First-principles data

## ZnAl$_{2}$Se$_{4}$ (space group Fd$\bar{3}$m)
DFT (r2SCAN) results
electron DOS mass m$_{de}$: 1.0 m₀
conduction-band effective DOS at 300 K: 2.5e+19 per cm³
ΔE to next CB: 0.00 eV
hole mass: 0.56 m₀
valence-band density-of-states effective mass: 4.4 m₀
effective density of states at the valence band edge at 300 K: 2.3e+20 per cm³

## BaIn$_{2}$Se$_{4}$ (space group Fddd)
r2SCAN+rVV10 results
volume per atom: 31 Å3/atom

## Ba2VSe5 (space group Cm)
r2SCAN+rVV10 results
electric field gradient V$_{zz}$ at V: 2.40 ×10²¹ V/m²
quadrupole asymmetry parameter for vanadium: 0.34
V NQCC (absolute value): 3.02 MHz
highest ν$_{NQR}$(V): 0.638 MHz

## Zr2IrAl (space group P21/m)
DFT (r2SCAN) results
compression modulus: 129 GPa

## HfMoO$_{4}$(0 1 0) slab (space group C2/m), top layer O, then HfMoO$_{2}$, from the bulk band edges
hybrid DFT (HSE06) results
surface electron affinity χ: 4.7 eV

## RhIrCu (space group P4/nmm)
DFT (r2SCAN) results
mean net atomic charge of Rh from Bader analysis: -0.07 e
mean net atomic charge of Ir from Bader analysis: -0.02 e
mean net atomic charge of Cu from Bader analysis: 0.09 e

## CaBi$_{2}$S$_{4}$ (space group R$\bar{3}$m)
rVV10 results
CBM effective mass: 0.26 m₀

## FeC6O4Cl2·3H2O (space group C2/c)
r2SCAN+U+rVV10 results
effective mass of holes at 2° to the c-axis: 3.0 m₀
m* of holes at 2° from the normal to (100): 18 m₀

## AuBrCl (space group P2$_{1}$/c)
r2SCAN+rVV10 results
N(E$_{F}$) with SOC: 0.25 per eV per atom

## AlVAsO$_{6}$ (space group P4$_{2}$nm)
hybrid DFT (HSE06) results
theoretical direct band gap: 3.43 eV

## Ge$_{2}$SiAs$_{3}$ (space group C2/m), Vac$_{\mathrm{As}}$ defect, 4i Wyckoff site with reduced coordinates (0.34, 0, 0.95)
r2SCAN+rVV10 with HSE06 band edges results
unpaired electron count at charge 0: 1
unpaired electron count at charge -2: 1

## Hf$_{5}$InPt$_{4}$ (space group C2/m)
DFT (PBEsol) results
compression modulus: 141 GPa

## HfO2 (space group Pca21)
B1WC results
theoretical min. direct gap: 6.058 eV
experiment: HfO2 (monoclinic, P21/c): smallest direct gap = 5.61 eV (powder, 300 K, diffuse reflectance)

## Cu$_{2}$PdO$_{4}$ (space group P$\bar{1}$), at T = 300 K
DFT (r2SCAN) results
phonon thermal conductivity: 16 W m⁻¹ K⁻¹
lattice contribution to thermal conductivity in the isotopically pure limit: 16 W m⁻¹ K⁻¹
lattice thermal conductivity at a grain size of 100 nm: 9.3 W m⁻¹ K⁻¹
lattice thermal diffusivity: 5.0 mm²/s
volumetric heat capacity at constant volume: 3.09 MJ/(m³ K)
anharmonic phonon line width in % of frequency (heat-capacity-weighted average): 1.3

## Pd$_{4}$AuIn (space group C2/m)
r2SCAN+rVV10 results
magnetic moment: 0.0 Bohr magnetons per atom

## SrLa7 (space group Fm-3m)
DFT (r2SCAN) results
bare plasma frequency ω$_{pl}$: 2.68 eV
Fermi velocity v$_{F}$ (rms): 2.91 ×10⁵ m/s
ρ$_{0}$ × λ: 21.8 ×10⁻¹⁶ Ω m²

## TiVCrMn(1 1 0) slab (space group P4mm), 10.2 Å thick film
hybrid DFT (HSE06) results
remark: doubtful: it includes the strain energy of another functional's geometry
surface formation energy: 3.0 J/m2

## Cu$_{2}$Ge (space group P$\bar{6}$2m)
DFT (r2SCAN) results
near-Fermi-level density of states (DOS, window half-width ≈ 0.2 eV): 0.281 states/eV per atom
relative total energy (Fm$\bar{3}$m phase taken as zero): 39.89 meV per atom

## monoclinic PbTi$_{3}$O$_{7}$(001)/orthorhombic CaSc$_{2}$O$_{4}$(100) interface
r2SCAN+rVV10 results
work of separation: 1.10 J/m2
minimum distance across the interface d$_{min}$: 1.86 Å
interfacial dipole: 2.10 eV

## cubic AlAs(110)/chalcopyrite MgGeP$_{2}$(101) interface
r2SCAN+rVV10 results
work of separation: 0.92 J/m2
minimum distance across the interface d$_{min}$: 2.36 Å
interfacial dipole: 0.56 eV

## Sc$_{4}$Pt$_{3}$Sn(1 0 0) slab (space group P4/mmm)
RPBE results
remark: on the Sc2PtSn side of (100), next to Pt, Sc and Sn
DFT-RPBE energy of side-by-side N$_{2}$ dissociation products: -1.35 eV

## ZrNi$_{8}$Au$_{3}$ (space group R3m)
DFT (r2SCAN) results
electric field gradient V$_{zz}$ at Zr: 0.02 ×10²¹ V/m²

## Mg$_{3}$Al (space group Fm$\bar{3}$m)
MACE-MPA-0 (machine-learned potential) results
lowest Γ-point phonon frequency excluding acoustic modes (imaginary reported as negative): 151.1 cm⁻¹

## MgAg$_{4}$Zn$_{4}$ (space group I4/mmm)
DFT (r2SCAN) results
bulk resistivity at room temperature: 6 μΩ cm

## Zr$_{4}$Co$_{4}$Si$_{7}$ (space group I4/mmm), Vac$_{\mathrm{Co}}$ (q = 0) defect, Co-rich regime
DFT (r2SCAN) results
formation energy of the unrelaxed defect: 2.15 eV
net moment change: 0.0 Bohr magnetons

## Li$_{2}$CuP$_{2}$O$_{7}$ (space group C2/c)
DFT (r2SCAN) results
Li phonon band center: 424 cm⁻¹
Cu phonon band center: 210 cm⁻¹
P phonon band center: 640 cm⁻¹
O phonon band center: 523 cm⁻¹

## zinc-blende GaAs (space group F$\bar{4}$3m), Vac$_{\mathrm{As}}$–Si$_{\mathrm{Ga}}$ complex
DFT (r2SCAN) results
remark: Si_Ga–v_As can rearrange into a lower defect
metastable charge-state transition level (+/2+) referenced to the VBM: 0.42 eV
metastable charge-state transition level (0/+) referenced to the VBM: 0.20 eV

## Ba$_{2}$(CN$_{2}$)F$_{2}$ (space group P$\bar{3}$m1)
DFT (r2SCAN) results
Fröhlich polaron constant α of conduction electrons: 3.62
polaronic binding energy of a conduction electron: 158 meV
electron effective mass including polaronic renormalisation: 1.4 m₀
average LO phonon energy: 41 meV

## P6222 NbGe2(10-11) on Fm-3m Rh(111), fit 2
r2SCAN+rVV10 results
work of separation: 3.91 J/m2
minimum distance across the interface d$_{min}$: 2.31 Å
work function difference (film minus the substrate): -0.709 eV

## LiSO$_{3}$Br (space group C2/m)
r2SCAN+rVV10 results
theoretical band gap E$_{g}$: 3.9 eV

## FeNi$_{3}$Rh$_{2}$ (space group C2/m)
DFT (r2SCAN) results
bare plasma frequency ω$_{pl}$: 4.75 eV
Fermi velocity v$_{F}$ (rms): 3.62 ×10⁵ m/s
ρ$_{0}$ × λ: 9.57 ×10⁻¹⁶ Ω m²
minimum unscreened plasma frequency: 3.86 eV
maximum plasma frequency: 5.94 eV
figure of merit ρλ along the optimal transport axis: 6.23 ×10⁻¹⁶ Ω m²

## YMo2N5 (space group Pbcn)
DFT (r2SCAN) results
density: 4.30 g/cm³
energy relative to competing phases: 153 meV per atom
E$_{coh}$: 5.62 eV atom⁻¹